ZnSnSe2 [P2_1/m, No. 11] was studied in r2SCAN+rVV10, where its enthalpy of formation equals -0.63 eV/atom.

Y3Mg2RhPt2Zn [Amm2] was studied in r2SCAN meta-GGA, where its enthalpy of formation equals -0.91 eV/atom.

Ba vacancy in Ba2Sn3O8 [C2/m] (in the growth that favours it most) was studied in r2SCAN with HSE06 band edges, where its formation energy at the VBM for charge state +3 equals 1.78 eV, its formation energy at the VBM for charge state +2 equals 2.54 eV, its formation energy at the VBM for charge state +1 equals 3.32 eV, its formation energy at the VBM for charge state -1 equals 5.24 eV and its formation energy at the VBM for charge state -2 equals 7.01 eV.

Cu2Sb-type manganese aluminum germanide [P4/nmm, No. 129] was studied in r2SCAN meta-GGA, where its highest magnetic moment on any atom equals 2.56 Bohr magnetons, its magnetization equals 0.624 T, its abs((N_↑ − N_↓)/(N_↑ + N_↓)) at E_F equals 45 % and its energetic preference for ferromagnetism over the lowest-lying alternative ordering equals 24 meV per magnetic atom. Experiment gives MnAlGe (P4/nmm) an ordered moment of 1.4 μB (powder, for Mn, neutron diffraction) and a saturation magnetisation of 0.36 T.